r2SCAN predicts that La2Ir3PdSb4 (space group No. 115) has an imaginary part of the interband dielectric function at 3 eV of 10 and an imaginary part of the interband dielectric function at 5 eV of 8.0.
PET-OMAD-S+D3(BJ) (machine-learned potential) predicts that Al7P2As3Sb2 (space group No. 160) has an elastic stiffness constant C44 of 30.01 GPa, a Poisson's ratio (Hill) of 0.296, a Vickers hardness (empirical model) of 4.962 GPa, a longitudinal wave velocity of the polycrystalline aggregate of 5.536 km s⁻¹, a transverse elastic wave velocity in the polycrystal of 2.982 km s⁻¹ and a Debye characteristic temperature from elastic data of 348.1 K.
r2SCAN gives Ag3ScCl6 (space group R-3) a mean Bader atomic volume of silver of 20.4 Å³, a mean Bader atomic volume of scandium of 9.7 Å³ and a mean Bader atomic volume of chlorine of 27.6 Å³.
r2SCAN predicts that ZrNi2P2 (space group No. 164) has a density of states at the Fermi energy of 0.55 per eV per atom.
TM predicts that C10H8I2N2Pt (space group No. 15) (at 6 GPa) (remark: doubtful) has an electron effective mass of 2.46 m0.
r2SCAN predicts that RbIBr2 (space group R-3m) has an E_f of -1.19 eV/atom.
r2SCAN+rVV10 predicts that C18H18N2 (space group No. 2) has an average net Bader charge per N atom of -1.28 e.
r2SCAN gives NbV3Mo2 (space group P4/mmm) an electric field gradient (EFG) Vzz at niobium nuclei of -3.24 ×10²¹ V/m², an EFG asymmetry parameter η at the Nb site of 0.00, a size of the Nb NMR quadrupolar coupling CQ of 25.1 MHz, a highest-frequency Nb NQR line of 4.18 MHz, an electric field gradient (EFG) Vzz at molybdenum nuclei of 0.52 ×10²¹ V/m² and an EFG asymmetry parameter η at the Mo site of 0.00.
r2SCAN+rVV10 predicts that C6H8FeN8O2S2 (space group C2/c) has a theoretical direct band gap of 1.05 eV.
r2SCAN+U predicts that MnIn2F6 (space group No. 2) has a total magnetic moment per atom of 0.00 μ_B/atom.
r2SCAN+rVV10 predicts that SnO2(110) on an AlO2H(100) substrate has a separation work of 0.93 J/m², a closest atomic contact across the interface of 1.49 Å and an interface dipole of 1.35 eV.
r2SCAN+DMFT at 600 K with a fixed double counting predicts that L10 FeNi (space group No. 123) (double counting: fixed, kelvin: 600) has a magnetic-ion PDOS normalized to the total DOS at the poorer DMFT gap edge (0 when the gap is absent or determined by a wide band) of 0.00 %.
HSE06 predicts that KTiSnCl6 (space group No. 15) has a theoretical direct band gap of 2.58 eV and a theoretical electronic band gap Eg with SOC included of 2.51 eV.
HSE06 gives OsSbS (space group No. 14) a theoretical direct band gap of 2.06 eV and a theoretical electronic band gap Eg with SOC included of 1.83 eV. In experiments on it, the band gap is 1.2 eV (thermal gap, from data above 700 K, resistivity vs temperature).
HSE06 gives In substituting for Sn in La9ScSn2 (space group P4/mmm) (1 in 4) (remark: doubtful: it includes the strain energy of another functional's geometry) an energy of substitution of 0.58 eV.
r2SCAN predicts that YMnAl4 (space group Pmma) has an elastic modulus c11 of 154 GPa, an elastic modulus c12 of 65.1 GPa, an elastic modulus c13 of 44.8 GPa, an elastic modulus c22 of 163 GPa, an elastic modulus c23 of 47.4 GPa and an elastic modulus c33 of 172 GPa.
r2SCAN+U predicts that BaMo2(P2O7)2 (space group No. 15) has a √⟨u²⟩ per Cartesian component for Ba at 0 K of 0.046 Å, a √⟨u²⟩ per Cartesian component for Mo at 0 K of 0.033 Å, a √⟨u²⟩ per Cartesian component for P at 0 K of 0.040 Å and a √⟨u²⟩ per Cartesian component for O at 0 K of 0.060 Å.
rVV10 gives a sheet of MnPd2O6 (space group P-31m) (2 layers) a cleavage energy Ecl of 0.48 J/m².
r2SCAN+rVV10 gives cadmium iodide (space group No. 166) (300 K) a phonon frequency below which 50% of the heat is carried of 27 cm⁻¹ and a phonon frequency below which 90% of the heat is carried of 62 cm⁻¹.
r2SCAN+rVV10 gives SnGe3Te4 (space group No. 221) a bulk elastic modulus of 53 GPa. In the lab, SnGe3Te4 (alloy, R3m) shows a bulk modulus of 34 GPa (resonant ultrasound spectroscopy at room temperature).
r2SCAN predicts that Y2Ni4AgGe3 (space group P-4m2) has a R(450 nm) of 42 %, a R(550 nm) of 53 %, a R(633 nm) of 57 % and a R(650 nm) of 56 %.
PBEsol gives SrPbFeBiO6 (space group No. 216) (same cell size and shape as SrPbFeNbO6) (remark: doubtful) a frequency of the lowest Γ-point optical mode (negative values denote imaginary frequencies) of -185.8 cm⁻¹.
r2SCAN gives HfTi5Ru4 (space group No. 123) a theoretical electronic band gap Eg with SOC included of 0.00 eV.
r2SCAN0 predicts that aluminum antimonate (space group No. 65) (same cell size and shape as AlAsO4) has a theoretical Eg^dir of 6.758 eV.
r2SCAN with HSE06 band edges gives H at an interstitial site in erbium pyrogermanate (space group No. 92) (remark: 4f levels left out) a (+1/-1) CTL above the VBM of 4.25 eV and a (+1/-1) CTL below the CBM of 1.53 eV.
r2SCAN gives Li4InTaO6 (space group No. 5) a distance to the convex hull of 47 meV per atom, an E_coh per atom of 5.22 eV/atom, a theoretical density of 5.84 g/cm3 and a SOC-corrected formation energy of -2.409 eV/atom.
r2SCAN with HSE06's shift gives amorphous GeSe (atomic ratio Ge:Se = 42:58) (remark: a learned potential made the glass) a n (λ = 1550 nm) of 2.887.
r2SCAN+U+rVV10 predicts that BiCoGeO5 (space group Pbam) has an E_f of -1.50 eV/atom.
PBEsol predicts that Cd3In2GaP3Se3 (space group No. 8) has a frequency of the lowest Γ-point optical mode (negative values denote imaginary frequencies) of 43.30 cm⁻¹.
r2SCAN predicts that La3Sc2Sn3 (space group No. 193) has a n(Sn 5s) per atom summed over filled states of 1.4, a mean energy of the filled tin 5s states measured from the Fermi level of -7.15 eV, a n(Sn 5p) per atom summed over filled states of 3.1 and a mean energy of the filled tin 5p states measured from the Fermi level of -1.87 eV.
r2SCAN predicts that PdSnAs (space group No. 14) has an imaginary part of the interband dielectric function at 3 eV of 22 and an imaginary part of the interband dielectric function at 5 eV of 7.1.
r2SCAN predicts that Ba2Pd5In3 (space group No. 72) has a density of states at the Fermi energy of 0.44 per eV per atom.